## CsSb₂Se₄ (P1̄, No. 2)
an optimally tuned hybrid (PBE-based, with a spin-orbit correction) results
computed difference between the minimum direct gap and the fundamental gap with the optimally tuned hybrid functional: 0.37 eV

## LaThBe4B4 (P4/mmm)
DFT (r2SCAN) results
formation energy: -0.14 eV atom⁻¹

## TaO₂ (I4₁/amd, No. 141)
DFT (r2SCAN) results
Ep,mid/Ep,max of the three principal plasma energies: 1
imaginary part of the interband dielectric function averaged over 800–2500 nm: 0.9
spectrally averaged (700–1350 nm) volume-normalised absorption of a small nanosphere in water: 1.7 μm² per μm³
spectrally averaged (400–700 nm) volume-normalised absorption of a small nanosphere in water: 49.2 μm² per μm³

## NaBO2 (R-3c)
r²SCAN+rVV10 results
shear modulus: 24 GPa
Young's modulus E: 64 GPa

## GdCo₂Cu₃ (P6/mmm, No. 191)
DFT (r2SCAN) results
maximum local moment m_max: 7.20 μB
saturation magnetisation μ_0M_s: 0.65 T
abs(P(EF)): 58 %
ferromagnetic stabilization energy relative to the lowest competing magnetic order: -53 meV per magnetic atom
experimental value: GdCo2Cu3 (phase not stated): saturation moment per atom 0.733 μB (4.2 K)

## Co₂IrPd₂ (I4/mmm, No. 139), double counting: fixed, kelvin: 600
PBEsol+DMFT at 600 K with a fixed double counting, paramagnetic results
paramagnetic DMFT band gap: 0.0 eV
DMFT mass enhancement 1/Z: 2.2
γ per formula unit (DMFT): 47.3 mJ/(mol K²)
maximum persistent local magnetic moment along one axis in the paramagnetic state (DMFT): 1.0 μB
maximum DMFT instantaneous local moment √⟨m_z²⟩: 1.73 μB

## rock-salt HfN (Fm-3m), -3.6% biaxial strain in the (110) plane, other dimensions held
DFT (PBEsol) results
mean nearest-neighbour (NN) spacing: 2.170 Å
shortest Hf nearest-neighbour distance: 2.170 Å
longest center-to-vertex distance in the Hf coordination polyhedron: 2.211 Å

## NaInPb₆ (P6̄m2, No. 187)
DFT (r2SCAN) results
magnetization M: 0.00 μB per atom

## InGaSe2 (P3m1), sheet, 1 layer
r²SCAN+D3(BJ) results
energy of cleavage: 0.26 J m-2

## MgAl2O4 spinel (Fd-3m)
DFT (PBEsol) results
electron effective mass: 0.37 mₑ

## YPdGe2 (Immm)
DFT (r2SCAN) results
V/N: 19.3 Å3/atom

## CaMn₂Pt₃ (P6/mmm, No. 191)
DFT (r2SCAN) results
V/N: 18.2 Å3/atom

## SrCaSn (F4̄3m, No. 216)
DFT (r2SCAN) results
theoretical density: 3.47 g/cm³
crystal binding energy relative to isolated atoms: 3.11 eV atom⁻¹

## fcc Ir (Fm-3m), +3% biaxial strain in the (001) plane, other dimensions held
optB86b-vdW results
D(E) averaged from about 0.2 eV below to about 0.2 eV above EF: 1.051 states/eV per atom
avg. Fermi velocity vF: 7.095 10⁵ m/s
Drude plasma energy ħω_p averaged over directions: 9.907 eV
in-plane Drude plasma frequency: 9.970 eV
intraband plasma energy for polarisation parallel to the c axis: 9.782 eV
direction-averaged resistivity scaling figure of merit (ρ0λ): 3.849 10⁻¹⁶ Ω m²
experimental value: Ir (Fm-3m): product of resistivity and mean free path 3.8 10⁻¹⁶ Ω m² (film, 295 K, by Fuchs' model, Fuchs-Sondheimer fit of resistivity against thickness)

## Sr₂FeNbO₆ (C2/m, No. 12)
DFT (r2SCAN) results
computed Eg (direct): 1.82 eV

## rhombohedral double perovskite Ba₂BiTaO₆
DFT (r2SCAN) results
electron effective mass: 0.56 mₑ

## K₄InBr₅ (I4/m, No. 87)
vdW-DF-cx results
theoretical density: 3.12 g/cm³
ΔE vs. competing phases: 10 meV/atom

## Mn₂Ni₂Pt₃Au (Pmmm, No. 47)
DFT (PBE) results
maximum local moment m_max: 3.68 μB
saturation magnetisation μ_0M_s: 0.97 T
abs(P(EF)): 25 %
ferromagnetic stabilization energy relative to the lowest competing magnetic order: 27 meV per magnetic atom

## Cr2VO5 (Cc)
r²SCAN+U results
theoretical density: 4.87 g/cm³
ΔE vs. competing phases: 20 meV/atom

## NbO₂(OCN) (P2₁, No. 4)
r²SCAN+rVV10 results
minimum optical vibrational frequency: 37 cm^-1
max. Gamma-point phonon frequency (incl. LO/TO splitting): 2342 cm^-1
total hyperbolic bandwidth: 667 cm^-1

## 9R perovskite BaSiO₃
DFT (r2SCAN) results
formation energy: -2.99 eV atom⁻¹
experimental value: BaSiO3 (P212121): formation enthalpy -1618 kJ/mol, or -3.3539 eV/atom (298 K)

## FeCr₂Cl₆ (Pnnm, No. 58)
a test of r²SCAN+U's magnetic order (no splitting calculated) results
average altermagnetic spin splitting (HSE06): 0.000 eV

## pyrite-type RhS₂
DFT (PBEsol) results
theoretical density: 6.106 g/cm³
mean nearest-neighbour (NN) spacing: 2.297 Å
unit-cell parameter a: 5.664 Å
average of the 6 shortest interatomic distances from the Rh site: 2.366 Å
experimental value: a = 5.57 Å (C2 (pyrite type))

## Gd₂Pt₂Zn (Cmmm, No. 65)
DFT (r2SCAN) results
theoretical density: 11.49 g/cm³
ΔE vs. competing phases: 111 meV/atom
crystal binding energy relative to isolated atoms: 5.17 eV atom⁻¹
DOS(EF): 0.60 per eV per atom

## LaSi₂Ge₂ (P3̄m1, No. 164), at the lattice parameters of LaAl₂Ge₂
DFT (PBEsol) results
ρ(300 K): 51.8 μΩ-cm

## YbPt (Pm3̄m, No. 221)
DFT (PBE) results
formation energy: -1.00 eV atom⁻¹

## Zn2Cr4SeS7 (R3m)
DFT (r2SCAN) results
formation energy: -1.04 eV atom⁻¹

## LaIBr₂ (P2₁/m, No. 11)
r²SCAN, of the electrons alone results
refractive index anisotropy (Δn): 0.141
real part of the refractive index: 2.145

## BaSrTa₂O₇ (Immm, No. 71)
DFT (r2SCAN) results
magnetization M: 0.00 μB per atom

## CsInCl₃ (Fm3̄m, No. 225), start: r²SCAN
G0W0@r²SCAN results
lowest direct r2SCAN+G0W0 bandgap: 3.75 eV
Eg,dir − Eg (G0W0 on r2SCAN): 0.68 eV
experimental value: CsInCl3 (charge-ordered distorted double perovskite, I4/m): optical gap 2.9 eV (300 K, optical absorbance in diamond anvil cell)

## TiTc (Pm-3m)
DFT (r2SCAN) results
V/N: 14.8 Å3/atom
experimental value: volume 15.04 Å³/atom (diffraction)

## Ti2CGe MAX phase (P63/mmc)
DFT (PBEsol) results
ρ(300 K): 16.1 μΩ-cm
experimental value: resistivity 30 μΩ cm (211 MAX phase, 300 K)